Compound	Space group	System	Method	Remark	Result	measured
La₂NiCuZn₄	Amm2, orthorhombic	-	r²SCAN	-	bulk modulus 74 GPa	-
GeSb₂Te₄	R3m, rhombohedral	-	r2SCAN+SOC	The undoped crystal's own electrons and holes change the coefficient by 10 μV/K or more up to 10¹⁹ per cm³ at 300 K, up to 10²⁰ at 600 K and up to 10²⁰ at 900 K, and the second set's often at heavier doping and lower temperature too. Those values hang on the overlap, and on giving electrons and holes the same relaxation time. r2SCAN can close a real gap. HSE06 gives these bands no gap	undoped Seebeck coefficient (300 K) 12 μV/K; undoped Seebeck coefficient (600 K) 25 μV/K; undoped Seebeck coefficient (900 K) 22 μV/K	-
CdRhBr₆	R3̄, rhombohedral	-	MS0	doubtful: it includes the strain energy of another functional's geometry	energy of formation -0.53 eV/atom	-
ordered Ta₁.₅Nb₀.₅C	Pm, monoclinic	-	N12	-	energy of formation -0.67 eV/atom	-
Bi₃O₃Se	R3̄, rhombohedral	-	r²SCAN	-	net moment 0.00 μB/atom	-
Cs₂LaF₅	Cmcm, orthorhombic	(101) slab	r²SCAN	-	surface energy 0.26 J/m2	-
Cs₃KW₂S₈	P3̄m1, trigonal	-	r2SCAN+rVV10	-	mean electron mass 1.70 m_e	-
C₃H₆K₂N₁₀O₄	P1̄, triclinic	-	r2SCAN+rVV10 shifted to the HSE06 gap	-	refractive index at long wavelengths 1.73; electronic permittivity 3.01; refractive index at 589 nm 1.78; birefringence at long wavelengths 0.453; birefringence at 589 nm 0.504; Abbe number 23	-
Na₃CeCr₂Se₆	C2/m, monoclinic	-	r²SCAN	-	field gradient Vzz (Cr) -0.17 ×10²¹ V/m²; field gradient's asymmetry (Cr) 0.35; quadrupole coupling size (Cr) 0.616 MHz; highest NQR line (Cr) 0.314 MHz	-
CsLi2BS3	Pnma	-	r²SCAN	without LO-TO splitting	top optical phonon 876 cm-1	-
MgZn₄Se₃Te₂	Cm, monoclinic	+2% biaxial strain in the (001) plane, other dimensions held	r²SCAN	-	energy relative to the unstrained cell 7.692 meV/atom; mean in-plane stress, positive in tension 2.288 GPa	-
CBrF₃	P2₁/c, monoclinic	-	r2SCAN+rVV10	-	energy above hull 86 meV/atom; cohesive energy 3.81 eV/atom; density 2.95 g/cm³	-
Sr₃Ce₂PuAs₆	C2/m, monoclinic	-	r2SCAN+rVV10	-	energy above hull 5 meV/atom; cohesive energy 4.50 eV/atom; density 6.08 g/cm³; formation energy with spin-orbit coupling -1.464 eV/atom	-
LaBiO₂I₂	P4mm, tetragonal	-	r2SCAN, of the electrons alone, at long wavelengths	-	birefringence 0.372; refractive index 2.345	-
AuZrTe₂	Amm2, orthorhombic	-	r2SCAN+rVV10	-	mean interband ε2 from 800 to 2500 nm 14	-
YbNi₄B	P6/mmm, hexagonal	-	r²SCAN	-	states at the Fermi level per eV per atom of its element (Yb 5d) 0.21; states at the Fermi level per eV per atom of its element (Yb 4f) 3.79; states at the Fermi level per eV per atom of its element (Ni 3d) 0.46; states at the Fermi level per eV per atom of its element (B 2p) 0.17	-
C2H10N2O5	P21212	+1.6% biaxial strain in the (100) plane	r2SCAN+D3(BJ)	doubtful	hole mass (harmonic mean over directions) 4.624 m_e	-
CaNpO₂(SeO₃)₂	P1̄, triclinic	-	r2SCAN+U	-	field gradient Vzz (Ca) 2.62 ×10²¹ V/m²; field gradient's asymmetry (Ca) 0.89; quadrupole coupling size (Ca) 2.58 MHz; highest NQR line (Ca) 0.507 MHz	-
Li2HPO3·H2O	P21/c	interstitial Li, in equilibrium with the phases into which the crystal would decompose	r2SCAN+rVV10 with HSE06 band edges	further charges may be stable	formation energy with Fermi level in mid gap 1.47 eV	-
Li₂PuCl₈	C2/m, monoclinic	-	HSE	-	calculated least direct gap 2.57 eV	-
Ac(OH)Br₂	P2₁/m, monoclinic	-	r2SCAN+rVV10	-	distance to the next valence band 0.02 eV	-
Sr₃Au₂	P4/mbm, tetragonal	-	r²SCAN	-	states at Fermi level with spin-orbit coupling 0.73 per eV per atom	-
GdZrAu₂Ga₂	P6̄m2, hexagonal	-	r²SCAN	-	states at the Fermi level 0.42 per eV per atom	-
RbAuSe	Cmcm, orthorhombic	Hᵢ	r2SCAN+rVV10 with HSE06 band edges	-	zero phonon line (electron capture at charge 0) 1.46 eV; relaxation energy (electron capture at charge 0) 0.87 eV; emission peak if radiative (electron capture at charge 0) 0.59 eV; emission width at 300 K (electron capture at charge 0) 0.55 eV	-
monoclinic AgCNS	-	-	HSE	-	calculated band gap 3.54 eV	AgCNS (C2/c): band gap 3.4 eV (powder, nanostructure, diffuse reflectance)
NaBa3Ta2O9	P-3m1	-	HSE	-	volume 14.6 Å³/atom	-
Ba2HfTe2S2	I4/mmm	-	r2SCAN+SOC	The undoped crystal's own electrons and holes change the coefficient by 10 μV/K or more up to 10¹⁸ per cm³ at 300 K, up to 10¹⁹ at 600 K and up to 10²⁰ at 900 K, and the second set's often at heavier doping and lower temperature too. Those values, of which some even have their sign reversed, hang on the gap, and on giving electrons and holes the same relaxation time. r2SCAN usually makes a gap too narrow. HSE06 gives these bands a gap of 0.56 eV	undoped Seebeck coefficient (a, 300 K) -319 μV/K; undoped Seebeck coefficient (a, 600 K) -205 μV/K; undoped Seebeck coefficient (a, 900 K) -166 μV/K; undoped Seebeck coefficient (c, 300 K) 576 μV/K; undoped Seebeck coefficient (c, 600 K) 407 μV/K; undoped Seebeck coefficient (c, 900 K) 360 μV/K	-
ZnGe₇As₂	I4̄m2, tetragonal	temperature: 300	Boltzmann equation in PET-MAD, on a structure that the potential relaxed and DFT didn't	-	mean width of the phonons, as a share of their frequency, at 300 K by the Boltzmann equation in a learned potential 0.54 %; share of the lattice thermal conductivity that is tunnelling between modes at 300 K by the Boltzmann equation in a learned potential 1.05 %; share of the heat-carrying phonons' scattering that is by four-phonon collisions at 300 K by the Boltzmann equation in a learned potential 8.6 %; free path beyond which half of the heat is carried at 300 K by the Boltzmann equation in a learned potential 139.0 nm	-
Al₂Ge₂O₇	C2/c, monoclinic	Oᵢ	r2SCAN with HSE06 band edges	-	zero phonon line (hole capture at charge -2) 2.85 eV; relaxation energy (hole capture at charge -2) 1.24 eV; emission peak if radiative (hole capture at charge -2) 1.61 eV	-
Cd₄Zn₂S₅Se	P3m1, trigonal	Sb_{Cd} (site 1 of 4), 1 in 12	r²SCAN	doubtful: the moment doesn't fit the electron count, so bands are partly filled on this k-mesh	net spin moment of the cell 0.779 μB; largest spin moment on one atom 0.202 μB	-
NaV2Cl6	C2/m	-	r2SCAN+U	-	states at the Fermi level per eV per atom of its element (V 3d) 1.19; states at the Fermi level per eV per atom of its element (Cl 3p) 0.065	-
NaSm₃SiS₇	P6₃, hexagonal	-	r²SCAN	-	largest longitudinal e 1.15 C/m²; largest longitudinal d 20.3 pC/N; largest shear d 24.1 pC/N; size of hydrostatic d 1.4 pC/N; largest longitudinal g 108 mV m/N; largest thickness coupling k2 7.2 %	-